{"compound": "Ag2HgSnTe2S2", "space_group": "Fmm2, No. 42", "method": "r2SCAN+rVV10", "mean atomic volume [Å3/atom]": 28.6}
{"compound": "Sc6ZrS8", "space_group": "Fm-3m, No. 225", "method": "r²SCAN", "mean atomic volume [Å3/atom]": 18.6}
{"compound": "Ge2SbAs3", "space_group": "Pbam", "method": "r2SCAN+rVV10", "mean atomic volume [Å3/atom]": 25.1}
{"compound": "NiCuSi2", "space_group": "P-3m1, No. 164", "method": "r²SCAN", "mean atomic volume [Å3/atom]": 13.3}
{"compound": "Sr8PtN4", "space_group": "R-3m, No. 166", "method": "r2SCAN+rVV10", "mean atomic volume [Å3/atom]": 27.4}
{"compound": "Ti3Au2B4", "space_group": "P-3m1, No. 164", "method": "r²SCAN", "mean atomic volume [Å3/atom]": 11.5}
{"compound": "CdP4", "space_group": "P21/c, No. 14", "method": "GGA-PBE", "mean atomic volume [Å3/atom]": 21.1, "experimental value": "volume 20.67 Å³/atom (diffraction)"}
{"compound": "β-PbO2", "space_group": "P42/mnm, No. 136", "method": "r²SCAN", "mean atomic volume [Å3/atom]": 14.2, "experimental value": "volume 13.88 Å³/atom (diffraction)"}
{"compound": "BaSrAu4", "space_group": "Immm", "method": "HSE", "mean atomic volume [Å3/atom]": 27.5}
{"compound": "WSnS2Se2", "space_group": "R3m, No. 160", "system": "external pressure of 4.5 GPa", "method": "rev-vdW-DF2", "mean atomic volume [Å3/atom]": 19.8}
{"compound": "Y3Ir2Si3", "space_group": "Cmcm, No. 63", "method": "r²SCAN", "mean atomic volume [Å3/atom]": 19.0}
{"compound": "Mg3ZnSeS2Te", "space_group": "Pmm2", "system": "Pmm2 order with 29% unlike pairs", "method": "GGA-PBEsol", "mean atomic volume [Å3/atom]": 24.8}
{"compound": "MgHfAu4", "space_group": "C2/m, No. 12", "method": "r²SCAN", "mean atomic volume [Å3/atom]": 18.0}
{"compound": "Ba2PtAl", "space_group": "R3m", "method": "GGA-PBEsol", "mean atomic volume [Å3/atom]": 36.6}
{"compound": "CdHg6SeTe4S2", "space_group": "Cm, No. 8", "method": "PET-OMat-S+D3(BJ) (machine-learned potential)", "mean atomic volume [Å3/atom]": 31.4}
{"compound": "AuSnSb", "space_group": "F-43m, No. 216", "method": "HSE", "mean atomic volume [Å3/atom]": 25.9}
{"compound": "Nb7Cr", "space_group": "Cmmm, No. 65", "method": "r²SCAN", "mean atomic volume [Å3/atom]": 17.2}
{"compound": "La2Co2Si2I", "space_group": "P-4m2", "method": "r²SCAN", "mean atomic volume [Å3/atom]": 23.8}
{"compound": "MgAuZn2Se4", "space_group": "I-42m, No. 121", "system": "biaxial ε∥ = -1.2%, (001) plane", "method": "HSE", "mean atomic volume [Å3/atom]": 24.2}
{"compound": "V2MoRe", "space_group": "Fm-3m, No. 225", "method": "r²SCAN", "mean atomic volume [Å3/atom]": 14.0}
{"compound": "HfTi2SiO8", "space_group": "Cmm2, No. 35", "method": "HSE", "mean atomic volume [Å3/atom]": 10.2}
{"compound": "Ni3Cu2Zn3", "space_group": "Immm, No. 71", "system": "biaxial ε∥ = -1.5%, (001) plane", "method": "r²SCAN", "mean atomic volume [Å3/atom]": 11.4}
{"compound": "Sr2FeWO6", "space_group": "Fm-3m", "method": "AM05", "mean atomic volume [Å3/atom]": 12.4, "experimental value": "Sr2FeWO6 (P21/c): volume 12.57 Å³/atom (diffraction)"}
{"compound": "PbCdBr2I2", "space_group": "C2/m, No. 12", "method": "HSE06+D3", "mean atomic volume [Å3/atom]": 37.2}
{"compound": "BaLa5Cr5TiO18", "space_group": "P3, No. 143", "method": "r2SCAN+U", "mean atomic volume [Å3/atom]": 11.9}
{"compound": "Zr2Sn", "space_group": "I4/mcm", "method": "GGA-PBEsol", "mean atomic volume [Å3/atom]": 22.2}
{"compound": "Tb2Ni12As7", "space_group": "P-6, No. 174", "method": "r²SCAN", "mean atomic volume [Å3/atom]": 13.6}
{"compound": "LaMg2Sn2", "space_group": "I4/mmm, No. 139", "method": "r²SCAN", "mean atomic volume [Å3/atom]": 26.8}
{"compound": "MgMo6Cl14", "space_group": "R-3, No. 148", "method": "r2SCAN+rVV10", "mean atomic volume [Å3/atom]": 24.5}
{"compound": "MoSn2S2Se4", "space_group": "P3m1, No. 156", "system": "external pressure of 3 GPa", "method": "rev-vdW-DF2", "mean atomic volume [Å3/atom]": 21.5}
{"compound": "Na2NiCl2F2", "space_group": "C2/m, No. 12", "method": "r2SCAN+U", "mean atomic volume [Å3/atom]": 16.8}
{"compound": "Ba5Eu8Zn4O21", "space_group": "I4/m, No. 87", "method": "r²SCAN", "mean atomic volume [Å3/atom]": 14.8, "experimental value": "volume 14.84 Å³/atom (diffraction)"}